SrPdGa (space group Pbcm)
functional: DFT-r2SCAN
C_abs/V of a small sphere in water (400–700 nm): 24 μm²/μm³
C_abs/V of a small sphere in water (700–1350 nm): 5.0 μm²/μm³

LaCuON (space group P4/nmm)
functional: r²SCAN + spin-orbit coupling
magnetization due to electron spin: 0.20 T

MnBaBr₄ (space group I4₁/amd, tetragonal)
functional: r²SCAN+U+rVV10
E_hull: 90 meV atom⁻¹
calculated density: 3.71 g/cm3

BeNi₃Sc₂ (space group P6₃/mmc, hexagonal), (101̄2)-oriented surface, spin-restricted
functional: DFT-r2SCAN
workfunction: 3.2 eV

Al₂B₂PSb₂As (space group Cm, monoclinic)
functional: PET-MAD-S 1.6 (machine-learned potential)
volume: 20 A^3/atom

Al₁₀Cu₂MoW₃ (space group P4/mmm, tetragonal), +1% isotropic strain within the (001) plane
functional: PBEsol+DMFT
maximum long-time d-shell magnetic moment in the paramagnetic phase: 0.113 Bohr magnetons
maximum instantaneous local moment of a d shell: 1.688 Bohr magnetons
m*/m_band: 1.027

NpFeI₆ (space group P3̄1m, trigonal)
functional: r²SCAN+U+rVV10
net magnetization: 0.11 T

CoNa₂O₃ (space group C2/m, monoclinic)
functional: r²SCAN+U
E_hull: 43 meV atom⁻¹
calculated density: 4.21 g/cm3

V₈Zn₁₆Bi₇HoO₄₈ (space group P1, triclinic)
functional: DFT-r2SCAN
shear elastic modulus: 35 GPa
Young's modulus E: 92 GPa

TaNbC2 (space group C2/m), R-3m order
functional: PET-OMAD-S (machine-learned potential)
relative energy vs. Cm ordering: 0.034 meV atom⁻¹

TlTcH2Cl8 (space group C2/m)
functional: r²SCAN+rVV10
E_hull: 35 meV atom⁻¹
cohesive energy (E_coh): 2.90 eV/atom
calculated density: 3.48 g/cm3
formation energy per atom including spin-orbit coupling: -0.877 eV/atom

Mg₂GeSiN₄ (space group Pmn2₁, orthorhombic)
functional: DFT-r2SCAN
calculated density: 3.83 g/cm3
signed distance to the hull of all other phases (positive above): 54 meV atom⁻¹
cohesive energy (E_coh): 4.88 eV/atom

manganese disulfide (MnS₂) (space group P3̄m1, trigonal)
functional: r²SCAN+rVV10
calculated band gap: 0.5 eV
experiment: MnS2 (Pa-3): band gap = 2.0 eV (approximate value quoted from Zhou et al.)

BaSnO3/Ba0.5Pb0.5SnO3 on BaSnO3(001)
functional: a dielectric-dependent hybrid + spin-orbit coupling
remark: this method failed a lab check: barrier for electrons
conduction-band edge of the second layer above that of the first layer: 0.283 eV

CuGdCaSe₂S (space group Cmcm, orthorhombic)
functional: DFT-r2SCAN
max. atomic-sphere spin moment m_s: 6.97 Bohr magnetons
splitting between spin-up and spin-down bands averaged over the top 1 eV of filled states: 0.011 eV
average spin splitting in the lowest 1 eV of unoccupied states: 0.004 eV
total energy of the lowest non-AM ordering minus that of the lowest AM ordering: 0.0 meV per magnetic atom

Cr₀.₀₈₃Bi₁.₉₁₇S₃ (space group P1, triclinic), random mixed crystal
functional: r²SCAN+rVV10
remark: The cell didn't keep the structure that is given, since its atoms moved up to 1.2 Å from their sites, so its values are those of a distorted form
ΔH_f: -0.5 eV/atom

Pt₂AgSe₃ (space group P3̄m1, trigonal)
functional: DFT-r2SCAN
maximum polar LO phonon wavenumber: 231 cm⁻¹

GaPdNiTi (space group F4̄3m, cubic)
functional: DFT-r2SCAN
remark: metallic, and in good metals electrons carry most of the heat
bulk/shear modulus ratio: 6.23
compressional wave velocity: 5.01 km/s
speed of sound (transverse waves): 1.82 km/s
average acoustic velocity: 2.07 km/s
Θ_D: 257 K
theoretical minimum κ_L: 0.84 W/m-K

antiferroelectric PbZrO₃ (100)/tetragonal CuGaTe₂ (110) heterointerface
functional: r²SCAN+rVV10 with HSE06 band edges
valence-band edge of the film above that of the substrate: -1.37 eV
conduction-band edge of the film above that of the substrate: 0.96 eV

fluorite-type Sn₂Pt
functional: DFT-r2SCAN
volume: 23 A^3/atom
experiment: volume = 22.19 Å³/atom (diffraction)

SnZnInLa (space group Pmmm, orthorhombic)
functional: DFT-PBEsol
remark: doubtful
average Fermi velocity: 6.043 10⁵ m/s

Cs2NbAtBr5 (space group Fmm2)
functional: r²SCAN+rVV10
separation of the two highest valence bands in the VBM spin channel: 0.77 eV

Cd3BeS4 (space group I-42m), (001) surface, ending in half a plane of Cd over 2 S
functional: DFT-r2SCAN
calculated surface bandgap E_g: 2.15 eV

rhombohedral B₆As (101̄1)/monoclinic LuTaO₄ (010)
functional: r²SCAN+rVV10
ideal work of separation (W_sep): 1.24 J/m^2
minimum distance across the interface d_min: 1.48 Å
interface dipole: 1.19 eV

TaGe2 (space group P4/nmm)
functional: DFT-r2SCAN
basal-plane resistivity due to electron-phonon scattering at 300 K: 21.05 micro-ohm cm
c-axis ρ_e-ph at 300 K: 73.78 micro-ohm cm
total EPC strength λ: 0.431
electron mean free path λ (300 K): 6.372 nm
experiment: TaGe2 (P6222): resistivity = 70.5 μΩ cm (298 K)

RuCaAsF (space group P4/nmm, tetragonal), (100)-oriented surface, film thickness 6.0 Å
functional: DFT-r2SCAN
mean NN distance: 2.331 Å
film thickness (nucleus to nucleus): 4.250 Å
minimum atomic pair distance r_min: 2.287 Å

PtHoAs (space group P6₃/mmc, hexagonal)
functional: DFT-r2SCAN
DOS(E_F) (with SOC): 0.22 per eV per atom

dimolybdenum trisulfide (Mo₂S₃) (space group P2₁/m, monoclinic)
functional: revPBE
ΔH_f: -0.6 eV/atom
experiment: formation enthalpy = -427 kJ/mol, or -0.885 eV/atom (298 K)

InPd₆Nb (space group P4/mmm, tetragonal)
functional: DFT-r2SCAN
C_abs/V of a small sphere in water (400–700 nm): 9.6 μm²/μm³
C_abs/V of a small sphere in water (700–1350 nm): 2.6 μm²/μm³

magnesium sulfite (MgSO₃) (space group R3̄, rhombohedral), (112̄0)-oriented surface
functional: DFT-r2SCAN
surface energy σ: 0.4 J/m^2

InNb₅ (space group P6̄2m, hexagonal)
functional: DFT-r2SCAN
volume: 19 A^3/atom

Pd₇Pt₂ (space group P6̄2m, hexagonal), (101̄0)-oriented surface, film thickness 13.1 Å
functional: DFT-HSE06
remark: doubtful: it includes the strain energy of another functional's geometry
surface energy σ: 1.4 J/m^2